First-principles data

garnet-type Fe2Mn3Ge3O12, at 300 K by r²SCAN+U → median mean free path of heat-carrying phonons 1.8 nm, median heat-carrier speed 2.3 km s⁻¹, thermal-conductivity-weighted median phonon lifetime 0.76 ps
tetragonal Zn2MnBa2As2O2 (I4/mmm, tetragonal), no spin by DFT-LDA (remark: doubtful: it includes the strain energy of another functional's geometry) → total energy relative to the ferromagnetically initialized calculation 796.6 meV per Mn atom
monoclinic HgAgCsCl4 (P2_1/m, monoclinic) by r²SCAN+rVV10 → electric field gradient (EFG) V_zz at cesium nuclei -2.27 ×10²¹ V/m², (V_xx − V_yy)/V_zz at the Cs site 0.70, abs(C_Q) for Cs 0.188 MHz, Cs NQR frequency ν_NQR (highest line) 0.038 MHz, electric field gradient (EFG) V_zz at silver nuclei 4.77 ×10²¹ V/m²
orthorhombic InIr5Sc6 (Immm, orthorhombic) by r2SCAN meta-GGA → spectral position of the reflectivity minimum 450 nm, R at the reflectance dip 30 %
monoclinic GaSi3C3N (Pm, monoclinic), p-type conduction by r²SCAN + SOC → maximum PF/τ at 300 K with a Seebeck coefficient of at least 100 μV/K in magnitude 5.7 ×10¹⁰ W/(m K² s)
defect chalcopyrite zinc indium selenide by r²SCAN+rVV10 → volume 26.8 Å3/atom; vs measured: volume 26.60 Å³/atom (diffraction)
Fm-3m SrO(100) on P63mc InN(10-10) by r²SCAN+rVV10 → ideal work of separation (W_sep) 1.32 J/m², shortest interatomic distance across the interface 2.21 angstrom, interface dipole potential -2.12 eV
monoclinic MoTl2Br4Cl2 (C2/m, monoclinic) by r²SCAN+U+rVV10 → shortest Mo–Cl distance 2.37 angstrom, shortest Mo–Br distance 2.53 angstrom, shortest Tl–Cl distance 3.31 angstrom
Hf4GeSe5 (C2/m) by r2SCAN meta-GGA → average QTAIM charge of Hf 1.88 e, average QTAIM charge of Ge -1.86 e, average QTAIM charge of Se -1.13 e
ScAgZn2 (F-43m), (110) surface, 9.0 Å film by DFT (PBEsol) → vacuum work function 4.15 eV
orthorhombic CrAlF5 (Immm, orthorhombic) by r²SCAN+U → net spin moment 0.57 μ_B/atom
C6H3F3 (C2/c), at 3 GPa by HSE06+D3 → electron effective mass m* 2.42 m_e
triclinic CdAg5Cl12 (P-1, triclinic) by r²SCAN+rVV10 shifted to the HSE06 gap → refractive index for 589 nm light polarised at an angle of 24° to the b-axis 2.09, n(589 nm) at 35° from the a axis 2.35, index of refraction at 589 nm for light polarized 17° from the c-axis 2.79
(100)-oriented monoclinic Cr2FeSe4 surface (C2/m, monoclinic), Cr termination above Se by r2SCAN meta-GGA → μ_loc (topmost Cr atoms) 2.85 μB, μ_loc (topmost Fe atoms) 3.52 μB
monoclinic LaPb2TlSe4 (P2/m, monoclinic) by r²SCAN shifted to the HSE06 gap + SOC → index of refraction at 589 nm for light polarized 41° from the c-axis 4.16, n (E ∥ b, λ = 589 nm) 4.21, n(589 nm) at 22° from the a axis 4.35
cubic ThSrF6 (Fm-3m, cubic) by r2SCAN meta-GGA → calculated min. direct gap (incl. SOC) 7.35 eV
monoclinic Co2Er3Ge4 (C2/m, monoclinic) by r2SCAN meta-GGA → bulk modulus B 103 GPa
monoclinic AlZr5 (Cm, monoclinic) by r2SCAN meta-GGA → hyperbolic window width 0.00 eV, mean interband ε″ (800–2500 nm) 55
non-crystalline Hf-Te-O (cation ratio Hf:Te = 32:68) by r²SCAN+rVV10 (remark: a learned potential made the glass; this method failed its lab check; its conductivities tend to be low) → κ_AF at 300 K 0.507 W m-1 K-1, thermal diffusivity a (T = 300 K) 0.245 mm²/s
monoclinic PbNb2O6 (lead niobate) (C2/c, monoclinic), (001) face by r2SCAN meta-GGA → surface energy σ 0.68 J/m²
trigonal PtSnZr2Se8 (P3m1, trigonal), +3% biaxial strain in the (0001) plane, other dimensions held by r²SCAN+D3(BJ) → strain energy 20.70 meV atom⁻¹, average in-plane stress (tensile positive) 4.210 GPa
monoclinic ScVO4 (scandium orthovanadate) (C2/m, monoclinic) by r2SCAN meta-GGA → shortest V–O distance 1.65 angstrom, shortest Sc–O distance 2.00 angstrom
orthorhombic Pb3TeO4I2 (Amm2, orthorhombic) by MS-B86bl → volume 23.4 Å3/atom
ZrO2 (P42/nmc), interstitial O, in the growth that favours it most by r²SCAN with HSE06 band edges → ΔH_f (E_F = E_VBM + E_g/2) 2.20 eV